DFT results

We ran AM05 on Ba₃Sr₂CaF₆ [C2/m] (remark: doubtful: it includes the strain energy of another functional's geometry) and found that its ΔE_f is -2.84 eV/atom.
We ran r2SCAN meta-GGA on CaScAlSiO₆ [P2₁/c] and found that its ΔE_f is -3.45 eV/atom.
We ran r2SCAN+rVV10 on ScCl [R-3m] and found that its ΔE_f is -1.74 eV/atom.
When YNiC₂ [Amm2] is calculated with DFT-LDA, the ΔE_f is -0.44 eV/atom.
When ScAu₅ [F4̄3m] is calculated with r2SCAN meta-GGA, the ΔE_f is -0.30 eV/atom.
When TaRh2Al5 [I4/mmm] is calculated with RPA@r2SCAN, the ΔE_f is -0.67 eV/atom.
We ran r2SCAN+rVV10 on Ba₂NiP₂ [C2/m] and found that its ΔE_f is -0.99 eV/atom.
We ran r2SCAN+rVV10 on alpha-KHF2 [I4/mcm] and found that its ΔE_f is -2.46 eV/atom. In the lab, it shows a formation enthalpy of -927.8 kJ/mol (298.15 K, evaluated thermochemical table).